{"formula": "rhombohedral Pb5Ba3S8", "sg": "R3m", "xc": "DFT-r2SCAN", "enthalpy of formation [eV atom⁻¹]": -1.3}
{"formula": "hexagonal Al2SrO4", "sg": "P6322", "experimental value": "Al2SrO4 (P21): formation enthalpy -2325 kJ/mol (298 K, Barin's thermochemical tables)", "xc": "DFT-r2SCAN", "enthalpy of formation [eV atom⁻¹]": -3.3}
{"formula": "monoclinic Pb3SF4", "sg": "P2/m", "xc": "DFT-PBEsol", "enthalpy of formation [eV atom⁻¹]": -1.8}
{"formula": "tetragonal UOCl4", "sg": "I4/m", "xc": "r²SCAN+D4", "enthalpy of formation [eV atom⁻¹]": -2.1}
{"formula": "tetragonal Mn5MgAs4", "sg": "P-4m2", "xc": "DFT-r2SCAN", "enthalpy of formation [eV atom⁻¹]": -0.5}
{"formula": "trigonal LuNa3Sb2F12", "sg": "P3", "xc": "DFT-r2SCAN", "enthalpy of formation [eV atom⁻¹]": -3.1}
{"formula": "triclinic CoCuCs3O5", "sg": "P-1", "xc": "DFT-r2SCAN", "enthalpy of formation [eV atom⁻¹]": -1.3}
{"formula": "cubic LaC3N3", "sg": "Fm-3m", "xc": "r²SCAN+rVV10", "enthalpy of formation [eV atom⁻¹]": -0.1}
{"formula": "triclinic Sn2SiSF6", "sg": "P1", "xc": "r²SCAN+rVV10", "enthalpy of formation [eV atom⁻¹]": -2.5}
{"formula": "CaNiCl3", "sg": "Pm-3m", "xc": "MACE-MPA-0 (machine-learned potential)", "enthalpy of formation [eV atom⁻¹]": -1.3}
{"formula": "BiVO4", "sg": "Pmn21", "xc": "DFT-r2SCAN", "enthalpy of formation [eV atom⁻¹]": -2.1}
{"formula": "monoclinic NiCu2SiO5", "sg": "C2/m", "xc": "r²SCAN+U", "enthalpy of formation [eV atom⁻¹]": -1.6}
{"formula": "hexagonal BiAgRb2", "sg": "P63/mmc", "xc": "r²SCAN+rVV10", "enthalpy of formation [eV atom⁻¹]": -0.3}
{"formula": "Pb2CdF6", "sg": "Immm", "xc": "DFT-r2SCAN", "enthalpy of formation [eV atom⁻¹]": -2.5}
{"formula": "orthorhombic ScGdSi2", "sg": "Pmmn", "xc": "DFT-PBE", "enthalpy of formation [eV atom⁻¹]": -0.8}
{"formula": "orthorhombic TaFe2LiO6", "sg": "Fdd2", "xc": "r²SCAN+U", "enthalpy of formation [eV atom⁻¹]": -2.3}
{"formula": "monoclinic FeMnO2", "sg": "Cc", "xc": "DFT-r2SCAN", "enthalpy of formation [eV atom⁻¹]": -1.6}
{"formula": "hexagonal Re3CeB2", "sg": "P6/mmm", "xc": "DFT-r2SCAN", "enthalpy of formation [eV atom⁻¹]": -0.2}
{"formula": "tetragonal Fe2CsP2", "sg": "I4/mmm", "xc": "DFT-PBE", "enthalpy of formation [eV atom⁻¹]": -0.5}
{"formula": "rhombohedral K3P11", "sg": "R32", "xc": "r²SCAN+rVV10", "enthalpy of formation [eV atom⁻¹]": -0.3}
{"formula": "rhombohedral Ga3Ni4", "sg": "R-3", "xc": "DFT-r2SCAN", "enthalpy of formation [eV atom⁻¹]": -0.3}
{"formula": "monoclinic CaScO4B", "sg": "P21/m", "xc": "DFT-r2SCAN", "enthalpy of formation [eV atom⁻¹]": -3.4}
{"formula": "tetragonal CuKCl2", "sg": "I4/mcm", "xc": "DFT-r2SCAN", "enthalpy of formation [eV atom⁻¹]": -1.4}
{"formula": "tetragonal Li3PO4", "sg": "I-42m", "experimental value": "Li3PO4 (Pmn21): formation enthalpy -2096 kJ/mol (powder, 298.15 K, evaluated thermochemical data)", "xc": "DFT-r2SCAN", "enthalpy of formation [eV atom⁻¹]": -2.6}
{"formula": "trigonal Al2InN3", "sg": "P3m1", "xc": "PET-OMAD-S (machine-learned potential)", "enthalpy of formation [eV atom⁻¹]": -0.9}
{"formula": "triclinic AlHg2SBr2", "sg": "P-1", "xc": "r²SCAN+rVV10", "enthalpy of formation [eV atom⁻¹]": -0.8}
{"formula": "monoclinic Co9P", "sg": "C2/m", "xc": "DFT-r2SCAN", "enthalpy of formation [eV atom⁻¹]": 0.0}
{"formula": "HfZrCO", "sg": "P3m1", "xc": "DFT-PBE", "enthalpy of formation [eV atom⁻¹]": -1.7}
{"formula": "tetragonal Zr2SiAs3", "sg": "P-4m2", "xc": "DFT-PBE", "enthalpy of formation [eV atom⁻¹]": -0.8}
{"formula": "monoclinic NaYC2O6", "sg": "P2", "xc": "DFT-r2SCAN", "enthalpy of formation [eV atom⁻¹]": -2.2}
{"formula": "hexagonal Cd2Mg7Ba", "sg": "P6/mmm", "xc": "DFT-r2SCAN", "enthalpy of formation [eV atom⁻¹]": -0.1}
{"formula": "trigonal TaSeS", "sg": "P-3m1", "xc": "r²SCAN+rVV10", "enthalpy of formation [eV atom⁻¹]": -1.0}